C4H5O3F3 (space group C2, monoclinic) was studied in r²SCAN+rVV10, where its average QTAIM atomic volume of C equals 5.7 Å3, its average QTAIM atomic volume of H equals 4.3 Å3, its average QTAIM atomic volume of O equals 16.4 Å3 and its average QTAIM atomic volume of F equals 14.7 Å3.
A (100) slab of FePt8 (thickness ≈ 8 Å, indexed as {110} in the underlying cubic cell, Cu substituted for the outermost Pt) was studied in HSE06, where its theoretical energy band gap equals 0.00 eV.
Within AM05, Ba2SrBr6 (space group P-62m, hexagonal) is found to have a conduction-band effective mass of 0.52 mₑ.
Within r²SCAN, a configurationally random alloy of IrY0.5Al0.5 (space group Pm-3m, cubic) is found to have an average iridium–aluminum nearest-neighbour (NN) separation of 2.72 Å and an average iridium–yttrium nearest-neighbour (NN) separation of 2.88 Å.
VSb2 (space group I4/mcm, tetragonal) (biaxial ε∥ = -1%, (110) plane) was studied in HISS, where its theoretical energy band gap equals 0.00 eV.
Sr2CeThP4 (space group P2/m, monoclinic) was studied in r²SCAN+rVV10, where its theoretical minimum direct band gap equals 0.83 eV and its theoretical Eg^SOC equals 0.69 eV.
half-Heusler TiPtSn (space group F-43m) was studied in r²SCAN, where its single-crystal elastic constant C11 equals 220 GPa, its single-crystal elastic constant C12 equals 117 GPa and its single-crystal elastic constant C44 equals 72.4 GPa.
Within r²SCAN, Ca2AuZnN (space group P21/m, monoclinic) is found to have a bulk modulus of 62 GPa.
Within RPA@r²SCAN, RbLi2H3 (space group Immm) is found to have a ΔHf of -0.39 eV atom⁻¹.
Within r²SCAN, Fe3Au2 (space group I4/mmm, tetragonal) is found to have a real part of the relative permittivity at 633 nm of -9.2 and an imaginary part of the relative permittivity at 633 nm of 15.
Y3PdZn3Si2 (space group P-62m, hexagonal) was studied in r²SCAN, where its absorptive part of the interband relative permittivity at 0.5 eV equals 22, its absorptive part of the interband relative permittivity at 0.75 eV equals 32, its absorptive part of the interband relative permittivity at 1 eV equals 26, its absorptive part of the interband relative permittivity at 1.25 eV equals 21, its absorptive part of the interband relative permittivity at 1.5 eV equals 17 and its absorptive part of the interband relative permittivity at 2 eV equals 18.
The Zn_Cu–Zn_Cu pair in cuprite (Cu2O) was studied in HSE06, where its trap level Et − Ev (2+/+) equals 0.74 eV, its trap depth Ec − Et (2+/+) equals 1.29 eV, its trap level Et − Ev (+/0) equals 0.78 eV and its trap depth Ec − Et (+/0) equals 1.25 eV.
Sc2RuSnC (space group P4/mmm, tetragonal) was studied in r²SCAN, where its ρλ along the worst axis equals 13.1 ×10⁻¹⁶ Ω m².
In experiments on AgF (Fm-3m), the formation enthalpy is -205 kJ/mol (at 298 K, from a thermochemical table). Within rVV10, rock-salt AgF (space group Fm-3m) is found to have a ΔHf of -1.06 eV atom⁻¹.
K2PdI2Br2 (space group Pmm2, orthorhombic) was studied in r²SCAN+rVV10, where its average QTAIM atomic volume of K equals 21.8 Å3, its average QTAIM atomic volume of Pd equals 24.2 Å3, its average QTAIM atomic volume of I equals 47.4 Å3 and its average QTAIM atomic volume of Br equals 38.7 Å3.
Within r²SCAN+D3(BJ), the (110) surface plane of Y2V2O7 (space group C2/m, monoclinic) (thickness t = 5.3 Å) is found to have a theoretical energy band gap of 0.00 eV.
Within r²SCAN, CdTeF6 (space group R-3, rhombohedral) is found to have an average QTAIM atomic volume of Cd of 14.6 Å3, an average QTAIM atomic volume of Te of 13.1 Å3 and an average QTAIM atomic volume of F of 16.8 Å3.
Within r²SCAN, Ca5Rh2Sn (space group I4/mcm, tetragonal) is found to have a single-crystal elastic constant C11 of 64.8 GPa, a single-crystal elastic constant C12 of 40.6 GPa, a single-crystal elastic constant C13 of 26.6 GPa, a single-crystal elastic constant C33 of 55.7 GPa, a single-crystal elastic constant C44 of 26.9 GPa and a single-crystal elastic constant C66 of 28.5 GPa.
Within r²SCAN, LaCoRh2B (space group P4/mmm) is found to have an average QTAIM atomic volume of La of 18.2 Å3, an average QTAIM atomic volume of Co of 13.1 Å3, an average QTAIM atomic volume of Rh of 17.6 Å3 and an average QTAIM atomic volume of B of 7.9 Å3.
Within rVV10, HfZr2PtTe8 (space group P3m1, trigonal) is found to have a density of states N(E) averaged over approximately EF ± 0.4 eV of 0.323 states/eV per atom.
ScCo4Au (space group F-43m, cubic) was studied in PBEsol, where its bulk modulus equals 186 GPa.
Within PBEsol, Nb2Mo4RuPt (space group Pmmm, orthorhombic) is found to have a bulk modulus of 266 GPa.
Within r²SCAN, MgPtZn (space group Imma, orthorhombic) is found to have a hyperbolic bandwidth of 0.00 eV and an average interband contribution to Im(ε) in the 800–2500 nm range of 33.
Within r²SCAN, CsInS2 (space group I-4m2) is found to have a softest optical mode frequency at q = 0 (negative if unstable) of 59.24 cm^-1.